Calculations on α-germanium (Ge) with PET-OMAD-S (machine-learned potential) yield a mean linear thermal expansivity at 300 K of 5.950 ppm/°C, a Gruneisen gamma at 300 K of 0.669, a Cp at 300 K of 23.26 J/(mol K) and a third-law entropy at 298.15 K of 32.88 J/(mol K). Experimentally, it has a linear thermal expansion coefficient of 5.7 10⁻⁶/K (300 K), a Grüneisen parameter of 0.785 (295 K, from compiled thermal expansion), a heat capacity of 23.4 J/(mol K) (diamond, 298 K) and a standard entropy of 31.1 J/(mol K) (298.15 K, evaluated compilation). Calculations on Ag3Rh [Pm-3m] with PET-OMAD-S (machine-learned potential) yield a mean linear thermal expansivity at 300 K of 14.85 ppm/°C, a Gruneisen gamma at 300 K of 2.563, a Cp at 300 K of 99.72 J/(mol K) and a third-law entropy at 298.15 K of 155.92 J/(mol K). Calculations on rock-salt ScSe [Fm-3m] with PET-OMAD-S (machine-learned potential) yield a mean linear thermal expansivity at 300 K of 9.771 ppm/°C, a Gruneisen gamma at 300 K of 1.411, a Cp at 300 K of 47.54 J/(mol K) and a third-law entropy at 298.15 K of 65.24 J/(mol K). Calculations on BeNi [Pm-3m] with DFT (PBEsol) yield a mean linear thermal expansivity at 300 K of 10.01 ppm/°C, a Gruneisen gamma at 300 K of 1.563, a Cp at 300 K of 39.96 J/(mol K) and a third-law entropy at 298.15 K of 36.54 J/(mol K).